crystal, space group, system, theory, volume per atom [Å³ per atom], lab value
CaZn2Sn, Fm-3m, -, PET-MAD-S 1.6 (machine-learned potential), 21.2, -
HfTiBr6, P-31m, +3% biaxial strain in the (11-20) plane, r2SCAN+D3(BJ), 30.7, -
NaLuS2, R-3m, -, r²SCAN, 21.6, "volume 21.69 Å³/atom (300 K, diffraction)"
AgGaSiSe4, #82, -, r2SCAN+rVV10, 24.2, -
BaCa2, Immm, -, r²SCAN, 50.2, -
La2FeAl, #8, -, r²SCAN, 27.9, -
Sc4As3N, Pm-3m, -, r2SCAN-L, 18.4, -
hafnium fluoride, #141, -, r²SCAN, 11.9, HfF4 (C2/c): volume 11.89 Å³/atom (diffraction)
Nd2Zn15Ge2, R-3m, -, r²SCAN, 16.3, volume 16.53 Å³/atom (diffraction)
cubic perovskite rubidium trifluorozincate, #221, -, r²SCAN, 13.9, RbZnF3 (P63/mmc): volume 14.50 Å³/atom (diffraction)
bismuth indate, #33, +1% biaxial strain in the (010) plane, PET-OMat-S (machine-learned potential), 14.8, unstrained BiInO3 (Pna21): volume 13.99 Å³/atom (diffraction)
Cs2LiInCl6, #225, -, TPSS, 28.5, Cs2LiInCl6 (R-3m): volume 28.02 Å³/atom (diffraction)
Ca2CuAu7, P-4m2, -, r²SCAN, 20.5, -
Cu6CrO8, #225, -, r2SCAN+U, 12.3, -
PbEuCu2F8, #97, -, r²SCAN, 14.2, -
cadmium metaarsenate, #162, -, r²SCAN, 11.1, "volume 10.91 Å³/atom (293 K, diffraction)"